Q: What does r2SCAN give for CGaTi₂ MAX phase [P6₃/mmc, No. 194]?
A: The volume is 13.6 Å3/atom.

Q: What does PBE give for GeScTi [P4/nmm, No. 129]?
A: The volume is 18.7 Å3/atom.

Task: estimate the r2SCAN result for LuNaO₂ [C2/m, No. 12].
Answer: volume 12.8 Å3/atom

Task: estimate the PET-OMAD-S (machine-learned potential) result for HfSi₄Ti [P2/c, No. 13].
Answer: volume 14.8 Å3/atom

Q: What does PBEsol give for HgS₂Zn [R3m, No. 160]?
A: The volume is 22.2 Å3/atom.

Task: estimate the r2SCAN result for Al₃Eu₂Lu₄Zn₃ [I4/mmm, No. 139].
Answer: volume 22.9 Å3/atom

Task: estimate the r2SCAN+U result for Cu₃Fe₄O₁₂Th [Im-3, No. 204].
Answer: volume 10.3 Å3/atom

When Zr (Im-3m) is measured, the volume is 23.72 Å³/atom (diffraction).
Task: estimate the r2SCAN result for beta-zirconium.
Answer: volume 22.9 Å3/atom

Q: What does PBE give for Be₂Gd₂O₄Te [C222, No. 21]?
A: The volume is 14.2 Å3/atom.

Task: estimate the PBE result for Al₂AsInP₂ [I-4m2, No. 119].
Answer: volume 23.5 Å3/atom

Q: What does r2SCAN+rVV10 give for Ag₂Ba₃Te₄ [Cm, No. 8]?
A: The volume is 36.4 Å3/atom.

As measured, Cd (P63/mmc) at ambient pressure has a volume of 21.59 Å³/atom (diffraction).
Task: estimate the PBEsol result for hcp Cd [P63/mmc] (at 2 GPa).
Answer: volume 20.5 Å3/atom